Calculated properties

compound	symmetry	system	functional	remark	result	experimental value
NaInTe₂	C2, monoclinic	-	PET-MAD-S 1.6 (machine-learned potential)	-	volume 33 Å³ per atom	NaInTe2 (I4/mcm): volume = 31.53 Å³/atom (diffraction)
MgGa₂Te₄	Ama2, orthorhombic	-	AM05	doubtful: the gap is so narrow that the bands may be inverted	mean electron effective mass 0.11 electron masses	-
NiH₂P₂O₆·6H₂O	P2₁/c, monoclinic	-	r²SCAN+U+rVV10	-	volume 9 Å³ per atom	volume = 9.17 Å³/atom (223 K, diffraction)
monoclinic HfO2	P21/c	Lu on Hf's site next to Si on Hf's site	r2SCAN meta-GGA	some electrons of Lu_Hf–Si_Hf(-2) may be the host's own	transition level above valence band (-1/-2) 4.14 eV	-